La2Be2GeSi (P63mc)
functional: DFT-PBEsol
cell volume per atom: 19.9 Å3/atom

ordered In<sub>0.5</sub>Ga<sub>1.5</sub>Al<sub>2</sub>NAs<sub>3</sub> (No. 8)
functional: DFT (r2SCAN)
cell volume per atom: 21.3 Å3/atom

ilmenite-type NaNbO<sub>3</sub>
functional: DFT (r2SCAN)
cell volume per atom: 12.8 Å3/atom
measured: volume 12.83 Å³/atom (diffraction)

Li<sub>2</sub>B<sub>2</sub>Se<sub>5</sub> (No. 15), p-type conduction
functional: HSE06+SOC
absolute Seebeck coefficient S(T = 600 K) at doping level N = 1e+18 cm⁻³: 618 μV K⁻¹
absolute Seebeck coefficient S(T = 600 K) at doping level N = 1e+19 cm⁻³: 421 μV K⁻¹
absolute Seebeck coefficient S(T = 600 K) at doping level N = 1e+20 cm⁻³: 239 μV K⁻¹
absolute Seebeck coefficient S(T = 600 K) at doping level N = 1e+21 cm⁻³: 113 μV K⁻¹

CuSbTe2 (Cmc21)
functional: r2SCAN+rVV10
ΔE<sub>f</sub>: -0.05 eV/atom

Ta<sub>7</sub>Nb<sub>11</sub>Te<sub>24</sub> (No. 6)
functional: r2SCAN, from the Fermi surface
⟨ħω_p⟩: 1.71 eV

Li<sub>2</sub>Ca<sub>4</sub>Si<sub>4</sub>O<sub>13</sub> (No. 2)
functional: r2SCAN+SOC
spin-orbit-induced spin splitting in the valence band: 0.00 meV
spin-splitting coefficient α<sub>VB</sub>: 0.00 eV Å
spin-orbit-induced spin splitting in the conduction band: 0.00 meV
conduction-band spin-splitting coefficient α: 0.00 eV Å

LaAgPb (No. 186)
functional: DFT (r2SCAN)
lowest optical phonon frequency at Γ (imaginary shown as negative): 64.60 cm⁻¹

In3AlO6 (R-3)
functional: DFT (r2SCAN)
constant-volume temperature coefficient of the bandgap at 300 K: -0.47 meV/K
zero-point vibrational correction to the bandgap without lattice expansion: -401 meV
electron-phonon renormalization of the band gap at 300 K (fixed lattice): -474 meV

AgNbO<sub>3</sub> (No. 12)
functional: DFT (r2SCAN)
crystallographic density D<sub>x</sub>: 5.53 g cm⁻³
E<sub>coh</sub>: 5.64 eV/atom
measured: AgNbO3 (perovskite type): density 6.782 g/cm³ (X-ray cell volume)

Ni<sub>2</sub>MnTe<sub>3</sub> (No. 11)
functional: r2SCAN+rVV10
layer exfoliation energy: 25.3 meV/Å²

CrV<sub>3</sub>Sb<sub>2</sub>(PO<sub>4</sub>)<sub>6</sub> (No. 1)
functional: r2SCAN+U
energy above hull (E<sub>hull</sub>): 54 meV per atom
crystallographic density D<sub>x</sub>: 3.61 g cm⁻³
DFT+SOC formation energy: -2.349 eV/atom